crystal, symmetry, functional, remark, result, experiment
VSb(SeO3)4, P21/c, HSE06, -, computed minimum direct band gap 3.01 eV; computed electronic band gap E_g with SOC included 2.86 eV, -
LiMgIrO4, Imma, HSE06, -, computed minimum direct band gap 2.15 eV, -
CsCuHfS3, P21/m, HSE06, -, computed minimum direct band gap 1.52 eV; computed electronic band gap E_g with SOC included 1.48 eV, "CsCuHfS3 (Cmcm): band gap = 1.7 eV (powder, diffuse reflectance)"
C18H28CuF2N4O6, P-1, HSE06, -, computed minimum direct band gap 4.00 eV, -
Ag2TiS3, P31m, HSE06, -, computed minimum direct band gap 1.51 eV; computed electronic band gap E_g with SOC included 1.35 eV, -
C14H12S6, C2/c, HSE06, -, computed minimum direct band gap 2.97 eV; computed electronic band gap E_g with SOC included 2.97 eV, -
Ag3TaF8, C222, HSE06, -, computed minimum direct band gap 3.40 eV; computed electronic band gap E_g with SOC included 3.32 eV; computed minimum direct band gap with spin-orbit coupling 3.35 eV, -
copper(I) ferrite, I-42d, r²SCAN+U, -, computed minimum direct band gap 0.39 eV, -
Eu(OH)Br, C2/m, HSE06, -, computed minimum direct band gap 2.40 eV, -
ordered Cs0.5K0.5GaCl4, R-3, HSE06, -, computed minimum direct band gap 6.23 eV; computed electronic band gap E_g with SOC included 6.19 eV, -
boron subarsenide (B6As), -, HSE06, -, computed minimum direct band gap 3.55 eV, "B6As (R-3m): smallest direct gap = 3.46 eV (film, room-temperature spectroscopic ellipsometry)"
Rb2PtF6, P-3m1, r2SCAN, -, computed minimum direct band gap 3.25 eV; computed electronic band gap E_g with SOC included 3.02 eV, -
RbCu3Se2, C2/m, HSE06, -, computed minimum direct band gap 1.09 eV; density 5.65 g/cm^3; signed distance to the hull of all other phases (positive above) 15 meV atom⁻¹, -
Ag2HgGeTe3S, Cm, GW (G0W0 from r²SCAN), -, computed minimum direct band gap 0.71 eV; quasiparticle residue at the top of the valence band 0.72; Z_CBM 0.74; computed electronic band gap E_g with SOC included 0.63 eV; computed minimum direct band gap with spin-orbit coupling 0.63 eV, -
Ba2TiS4, P21/m, r²SCAN+rVV10, -, computed minimum direct band gap 2.66 eV, -
C13H11BrO2S, P-1, HSE06, -, computed minimum direct band gap 4.04 eV; computed electronic band gap E_g with SOC included 4.04 eV, -
RbAmI6, P-1, HSE06, -, computed minimum direct band gap 1.15 eV, -
Yb3BiRu4O14, R-3m, HSE06, -, computed minimum direct band gap 1.36 eV, -
Ge2ON2, Cmc21, GW (G0W0 from r²SCAN), -, computed minimum direct band gap 5.18 eV; quasiparticle residue at the top of the valence band 0.79; Z_CBM 0.83; computed electronic band gap E_g with SOC included 5.03 eV; computed minimum direct band gap with spin-orbit coupling 5.18 eV, -
InTiMoO6, P42nm, r²SCAN+U, -, computed minimum direct band gap 1.85 eV, -
ordered Mg0.2Zn0.8S, I-4, HSE06, -, computed minimum direct band gap 3.65 eV, -
Li3TbDy2S6, C2/m, r2SCAN, 4f levels left out, computed minimum direct band gap 2.80 eV, -
NaCaScBr6, P-31c, HSE06, -, computed minimum direct band gap 4.61 eV; computed electronic band gap E_g with SOC included 4.39 eV, -
Sc(OH)I2·5H2O, P-1, HSE06, -, computed minimum direct band gap 4.81 eV; computed electronic band gap E_g with SOC included 4.65 eV; computed minimum direct band gap with spin-orbit coupling 4.65 eV, -
Rb3IrO2, Pnnm, HSE06, -, computed minimum direct band gap 2.69 eV, -
Ba2SrWO6, C2/m, HSE06, -, computed minimum direct band gap 4.45 eV; computed electronic band gap E_g with SOC included 4.30 eV, -
LiBaBiSe3, P21/m, HSE06, -, computed minimum direct band gap 2.10 eV; computed electronic band gap E_g with SOC included 1.48 eV; computed minimum direct band gap with spin-orbit coupling 1.48 eV, -
Ag2O(SO4), C2/m, HSE06, -, computed minimum direct band gap 0.63 eV; computed electronic band gap E_g with SOC included 0.58 eV; computed minimum direct band gap with spin-orbit coupling 0.65 eV, -
scandium(III) oxide, Pna21, HSE06, -, computed minimum direct band gap 6.04 eV; computed electronic band gap E_g with SOC included 5.99 eV, "Sc2O3 (Ia-3): optical gap = 5.65 eV (polycrystal, Tauc analysis of the UV absorption edge); Sc2O3 (bixbyite, Ia-3): band gap = 6.3 eV"
Ba2Ga6Sn9Sb2, F-43m, HSE06, -, computed minimum direct band gap 0.94 eV, -
Ag2CrF6, P-1, HSE06, -, computed minimum direct band gap 1.56 eV, -
K3PmAc2S6, C2/m, HSE06, 4f levels left out, computed minimum direct band gap 3.61 eV; computed electronic band gap E_g with SOC included 3.46 eV; computed minimum direct band gap with spin-orbit coupling 3.57 eV, -